Computed values

According to r²SCAN, FePtSn₂Ta₂ (I4̄2d, No. 122) has a constant-volume specific heat capacity at 298 K of 0.166 kJ/(kg K). According to r2SCANh, BFeO₄Pb (Pnma, No. 62) has a ΔE_f of -1.98 eV per atom. At the r2SCAN+U level, BiMnGaO5 (P-1) shows a density of 7.33 g/cm^3 and a signed distance to the hull of all other phases (positive above) of 42 meV/atom. At the HSE06 + SOC level, negative charge carriers (e⁻) in Ga₂SSe₂ (Cc, No. 9) shows a maximum PF/τ at 300 K of 1.9 ×10¹⁰ W/(m K² s), a maximum PF/τ at 600 K of 9.3 ×10¹⁰ W/(m K² s) and a maximum PF/τ at 900 K of 26 ×10¹⁰ W/(m K² s). According to GGA-PBEsol, Co₆MoTi (P6̄m2, No. 187) ((0001) plane strained biaxially by -1%) has an electronic density of states near the Fermi level (within about 0.2 eV) of 0.896 states/eV per atom, a ΔE vs. the undeformed cell of 4.338 meV/atom and an average in-plane stress (σ_xx + σ_yy)/2 (tensile > 0) of -5.906 GPa. According to r²SCAN, BaRh2GaGe (I4mm) has a ΔE_f of -0.78 eV per atom. According to r²SCAN, Al₄La₄O₁₅SrTi (Cmmm, No. 65) has a high-frequency relative permittivity of 4.60, an ε_ion of 32.3, a refractive index n of 2.14, a Δn of 0.027, a sub-bandgap reflectance of 0.133 and an electronic polarisability of 36.1 Å³ per formula unit. According to GGA-PBEsol, TaInS2 (P-6m2) (+1.2% uniaxial strain along [0001]) has an electronic density of states near the Fermi level (within about 0.2 eV) of 0.336 states/eV per atom, an average v_F of 5.165 10⁵ m/s, an unscreened plasma energy averaged over polarisation directions of 3.635 eV, an ω_p (basal plane) of 3.909 eV, a c-axis Drude plasma frequency of 3.012 eV and a ρ_0λ averaged over transport directions of 22.45 10⁻¹⁶ Ω m². At the rVV10 level, SSe₂TeZr₂ (P3m1, No. 156) (lattice parameters set to Ge₂SSe₂Te values) shows an electronic density of states near the Fermi level (within about 0.2 eV) of 0.309 states/eV per atom. At the r²SCAN level, CoCuGe₂Y (I4̄m2, No. 119) shows a PDOS(E_F) of yttrium 4d orbitals per eV per atom of Y of 0.39, a PDOS(E_F) of cobalt 3d orbitals per eV per atom of Co of 0.49, a PDOS(E_F) of copper 3d orbitals per eV per atom of Cu of 0.073, a PDOS(E_F) of germanium 4s orbitals per eV per atom of Ge of 0.021 and a PDOS(E_F) of germanium 4p orbitals per eV per atom of Ge of 0.19. At the r2SCAN+rVV10 shifted to the HSE06 gap level, C₈H₁₂Cl₂N₆O₄ (C2/c, No. 15) shows a calculated absorption onset energy minus bandgap of 0.07 eV, an optical absorption edge at 10 μm⁻¹ (direct transitions only) of 2.59 eV, a direct-transition absorption coefficient α(589 nm) of 0.00 per μm and a photovoltaic efficiency limit of a 0.5 μm film from direct optical transitions of 9.9 %. At the r²SCAN level, Au₇Ga₅La (Imm2, No. 44) shows a main component V_zz of the EFG tensor at La of 3.81 ×10²¹ V/m², a (V_xx − V_yy)/V_zz at the La site of 0.28, an absolute value of the nuclear quadrupole coupling constant of lanthanum of 19.0 MHz and a La NQR frequency ν_NQR (highest line) of 4.03 MHz. At the r²SCAN level, the (101̄4) surface of Fe₃Ge₂Zr (P6₃/mmc, No. 194) shows a surface formation energy of 1.66 J m⁻². In the lab, B4Br23Tb16 (C2/m) shows a volume of 28.26 Å³/atom (diffraction). According to r2SCAN+rVV10, B₄Br₂₃Tb₁₆ (C2/m, No. 12) has a cell volume per atom of 28.1 Å^3/atom. At the PET-OMat-S (machine-learned potential) level, CoFeNi₅Pd₂ (Cm, No. 8) shows a ΔE_f of -0.01 eV per atom. According to r2SCAN+rVV10, AlBa₃Bi₃ (Cmce, No. 64) has a bulk modulus of 31 GPa. According to r²SCAN, the (001) surface of LaNiRuSi2 (I-4m2) (ending in half a plane of La over Si) has a surface relaxation Δz of the outer La atoms (relative to the slab center, outward positive) of -0.33 Å. At the r2SCAN + SOC level, AsSbSe₂Te (R3m, No. 160) (remark: The undoped crystal's own electrons and holes change the coefficient by 10 μV/K or more up to 10¹⁹ per cm³ at 600 K and up to 10²⁰ at 900 K, and the second set's often at heavier doping and lower temperature too. Those values hang on the gap, and on giving electrons and holes the same relaxation time. r2SCAN usually makes a gap too narrow. HSE06 gives these bands a gap of 0.32 eV) shows a S (undoped, τ ∝ 1/DOS, 300 K) of -205 μV/K, a S (undoped, τ ∝ 1/DOS, 600 K) of -138 μV/K and a S (undoped, τ ∝ 1/DOS, 900 K) of -99 μV/K. At the r²SCAN level, FeOSe (P2₁/c, No. 14) (temp. 300 K) shows a wavenumber below which vibrational modes carry 50% of the heat current of 51 cm⁻¹ and a wavenumber below which vibrational modes carry 90% of the heat current of 138 cm⁻¹. According to r²SCAN, inverse perovskite InNSm₃ has a one-dimensional r.m.s. amplitude of vibration of samarium atoms at 0 K of 0.035 Å, a one-dimensional r.m.s. amplitude of vibration of indium atoms at 0 K of 0.040 Å and a one-dimensional r.m.s. amplitude of vibration of nitrogen atoms at 0 K of 0.058 Å. According to PET-OMat-S (machine-learned potential), Se₅SrY₄ (R3̄m, No. 166) has a ΔE_f of -1.82 eV per atom. At the r²SCAN level, the (112̄0) surface of N₂PSnZr₄ (P6̄m2, No. 187) (t_film = 5.0 Å) shows an E_vac − E_F of 3.39 eV. At the PET-MAD-S 1.6 (machine-learned potential) level, the (100) surface of AgCu (P4/nmm, No. 129) (t_film = 4.3 Å) shows a surface formation energy of 1.38 J m⁻². At the HSE06 + SOC level, hole carriers in C₃GaNSi₃ (Pm, No. 6) shows a Seebeck coefficient (1e+18 cm⁻³ doping, 600 K) of 610 μV/K, a Seebeck coefficient (1e+19 cm⁻³ doping, 600 K) of 413 μV/K, a Seebeck coefficient (1e+20 cm⁻³ doping, 600 K) of 231 μV/K and a Seebeck coefficient (1e+21 cm⁻³ doping, 600 K) of 105 μV/K.